Calculated properties

WSSe monolayer (S side down) in contact with Tl(10-10) was studied in r2SCAN+rVV10, where its unrelaxed interfacial cleavage energy equals 0.417 J m-2, its interlayer distance equals 2.982 angstrom, its WF of the contact equals 3.641 eV and its change in E_vac after adding the 2D layer equals -0.043 eV.

Ca4Ga2Si5 (space group No. 10) was studied in r²SCAN, where its g(EF) equals 0.25 per eV per atom.

C14H8N2 (space group No. 4) (1.5 GPa) was studied in r2SCAN+D3(BJ) (remark: doubtful: two programs disagree under rVV10), where its harmonic average of the effective mass of holes over crystal directions equals 2.138 mₑ.

Within r²SCAN, ScPd5Te (space group No. 123) is found to have a K0 of 136 GPa.

Within r2SCAN+rVV10, amorphous Te-Ge-As (32 at.% Ge and 24 at.% As, balance Te) (remark: a learned potential made the glass) is found to have a harmonic phonon specific heat at 100 K of 0.191 J/g·K, a harmonic phonon specific heat at 150 K of 0.222 J/g·K, a harmonic phonon specific heat at 200 K of 0.235 J/g·K, a harmonic phonon specific heat at 250 K of 0.242 J/g·K, a harmonic phonon specific heat at room temperature of 0.246 J/g·K and a harmonic phonon specific heat at 400 K of 0.251 J/g·K.

Fr2Ti2O5 (space group No. 12) (calculated at 300 K) was studied in r2SCAN+U, where its median group velocity of heat-carrying phonons along the direction of highest thermal conductivity equals 1.5 km/s and its τ_median of heat carriers along the axis of largest κ equals 4.8 ps.

When unstrained Si (Ia-3) is measured, the volume is 18.26 Å³/atom (diffraction). Si (space group Ia-3) (-1.2% uniaxial strain along [111]) was studied in GFN1-xTB (tight binding), where its volume equals 20 A^3/atom.

Within r²SCAN, LaIrPtGa5 (space group No. 44) is found to have an occupation n_5d per La atom of 2.0, an EF-referenced center of mass of the occupied La 5d partial DOS of -2.75 eV, an occupation n_4f per La atom of 0.2, an EF-referenced center of mass of the occupied La 4f partial DOS of -1.52 eV, an occupation n_5d per Ir atom of 8.1 and an EF-referenced center of mass of the occupied Ir 5d partial DOS of -3.07 eV.

the Si(110) [Fd-3m]/Bi2SiO5(100) [Cmc21] interface, coincidence cell 4 was studied in r2SCAN+rVV10, where its minimum interfacial distance equals 1.64 angstrom and its dipole potential step across the interface equals -0.314 eV.

Within HSE06, antisite indium on the silver sublattice in ordered AgIn0.5Al0.5O2 (space group No. 164) (remark: further charges may be stable) is found to have a (2+/+) charge transition level above the VBM of 0.81 eV, a (2+/+) charge transition level below the CBM of 1.24 eV, a (+/0) charge transition level above the VBM of 1.20 eV and a (+/0) charge transition level below the CBM of 0.85 eV.

Cu4Fe7In12TiO33 (space group No. 174) was studied in r2SCAN+U (remark: the magnetic order is undecided), where its magnetization M equals 0.1 Bohr magnetons per atom.

Within r²SCAN, Sr2MnPt4Si3 (space group No. 115) is found to have a volume scaling exponent of the magnetic moment of 0.43 and a bulk modulus −V(∂P/∂V) of 121 GPa.

Within r2SCAN+rVV10, C12H10Cu3I3N6 (space group No. 2) is found to have a hole DOS mass mdh of 6.6 mₑ, an effective DOS Nv (T = 300 K) of 4.3e+20 per cm³ and an energy separation ΔE to the next valence band of 0.00 eV.

Within r²SCAN, ordered Hf2CSe0.5S0.5 (space group No. 187) is found to have a K0 of 175 GPa.

Holes in CaBiSbO6 (space group P-31c) was studied in r2SCAN + SOC (remark: The holes are so heavy that they may hop rather than move in bands, which the calculation assumes), where its 900 K Seebeck coefficient when doped to 1e+18 carriers per cubic centimeter equals 876 μV/K, its 900 K Seebeck coefficient when doped to 1e+19 carriers per cubic centimeter equals 678 μV/K, its 900 K Seebeck coefficient when doped to 1e+20 carriers per cubic centimeter equals 480 μV/K and its 900 K Seebeck coefficient when doped to 1e+21 carriers per cubic centimeter equals 283 μV/K.

Within vdW-DF, Pb3TaTi2O9 (space group No. 164) is found to have a D(E) averaged from about 0.4 eV below to about 0.4 eV above EF of 0.252 states/eV per atom.